First-principles data

rev-vdW-DF2 run on Heusler Ru2MnGe finished: spin moment of Mn = 2.98 μB; vs expt.: ordered moment 3.8 μB (for Mn, neutron diffraction)
r2SCAN meta-GGA run on ScSnTaO6 [P42nm] finished: refractive indices for light polarised (across c) = 2.087, refractive indices for light polarised (along c) = 2.209
r2SCAN meta-GGA run on calcium molybdate (110) surface [No. 12], outermost layer O, subsurface O and Ca finished: surface energy = 0.27 J/m²
r2SCAN shifted to the HSE06 gap run on La2MgNbO6 [No. 148] finished: refractive index at long wavelengths = 2.24, electronic permittivity = 5.00, refractive index at 589 nm = 2.37, birefringence at long wavelengths = 0.075, birefringence at 589 nm = 0.133, onset of direct absorption at 1 per μm = 2.05 eV